First-principles data

DFT (PBEsol) predicts that Nb₇Ni (space group I4/mmm) has an atomic volume of 16.7 Å^3/atom.
r2SCAN+rVV10 predicts that La₆GeAs₂Te₃ (space group C2/m) (remark: metallic, and in good metals electrons carry most of the heat) has a bulk/shear modulus ratio of 1.76, a longitudinal speed of sound of 4.23 km s⁻¹, a speed of sound (transverse waves) of 2.40 km s⁻¹, an average elastic wave velocity v_m of 2.67 km s⁻¹, a Debye temperature (Θ_D) of 251 K and a minimum phonon thermal conductivity of 0.50 W/mK.
r2SCAN meta-GGA predicts that Al₂GeSe (space group I4̄2d) (at 600 K) has a phonon frequency below which 50% of the heat is carried of 50 cm^-1 and a phonon frequency below which 90% of the heat is carried of 116 cm^-1.
MACE-MPA-0 (machine-learned potential) predicts that L10 FePt (space group P4/mmm) has an atomic volume of 14.1 Å^3/atom. When FePt (P4/mmm) is measured, the volume is 13.70 Å³/atom (diffraction).